First-principles data

[MACE-MPA-0+D3(BJ) (machine-learned potential)] ordered BeZn2STe0.5Se1.5 [C2]: volume = 20.4 Å³ per atom
[r2SCAN] ZrV5P3 [P2_1/m]: magnetic moment = 0.00 μB per atom
[r2SCAN+rVV10] Cs2PbAt2Cl2 [I4/mmm]: energy above hull = 0.0 meV/atom, density = 5.21 g/cm³, formation energy with spin-orbit coupling = -1.500 eV/atom
[r2SCAN] Fr2PdF5 [P4/mmm]: distance to the next valence band of its spin = 0.94 eV
[r2SCAN] Ni2RuPt [P4/mmm]: permittivity at 633 nm (ε1) = -26, permittivity at 633 nm (ε2) = 28
[r2SCAN] Y3Mg3Ag2 [P-62m]: reflectance (450 nm) = 52 %, reflectance (550 nm) = 64 %, reflectance (633 nm) = 60 %, reflectance (650 nm) = 59 %
[r2SCAN] MnPd4Pt2 [P1]: magnetic moment = 0.00 μB per atom
[r2SCAN+SOC] CH3Cl3Te [P2_1/c]: valence spin splitting = 0.00 meV, valence spin splitting coefficient α = 0.00 eV Å, conduction spin splitting = 0.00 meV, conduction spin splitting coefficient α = 0.00 eV Å
[r2SCAN] Rh2Pt2Cu [C2/m]: formation energy = -0.05 eV per atom
[WC] Ta3MoN2 [P3m1], ε_biax = +3% in the (0001) plane: density of states within about 0.2 eV of the Fermi level = 0.502 states/eV per atom
[r2SCAN+rVV10 with HSE06 band edges] P63/mcm Sc5Si3(10-10) on Pm-3m KZnF3(110) (remark: this method failed a lab check: a barrier's change between two metals on one substrate): electron barrier = 0.98 eV, hole barrier = 5.40 eV
[Boltzmann equation in the hybrid HSE06] hexagonal NiS, temperature: 300 (remark: without scattering by spins): mean lattice thermal conductivity at 300 K by the Boltzmann equation in HSE06 = 7.35 W/(m K), lattice thermal conductivity in its worst direction at 300 K by the Boltzmann equation in HSE06 = 7.20 W/(m K), ratio of the best direction's lattice thermal conductivity to the worst's at 300 K by the Boltzmann equation in HSE06 = 1.06
[HSE06] scheelite-type PbWO4 [I41/a], +1% uniaxial strain along [001], other dimensions held: calculated smallest direct gap = 4.681 eV, energy relative to the unstrained cell = 0.238 meV/atom, uniaxial stress, positive in tension = 0.910 GPa; vs experiment: unstrained PbWO4 (I41/a): optical gap = 4.3 eV (exciton peak from polarized reflectivity)
[r2SCAN] Ni6SnTe2 [I4mm]: net spin moment (with spin-orbit coupling) = 0.56 μB per formula unit
[HSE06] Ba2OTe [P4/nmm]: electronic permittivity = 4.76, refractive index = 2.18, birefringence = 0.073, reflectance below the gap = 0.138, electronic polarisability = 16.8 Å³ per formula unit
[r2SCAN] SrAu6Zn6 [Immm]: interband ε2 (3 eV) = 6.7, interband ε2 (5 eV) = 4.7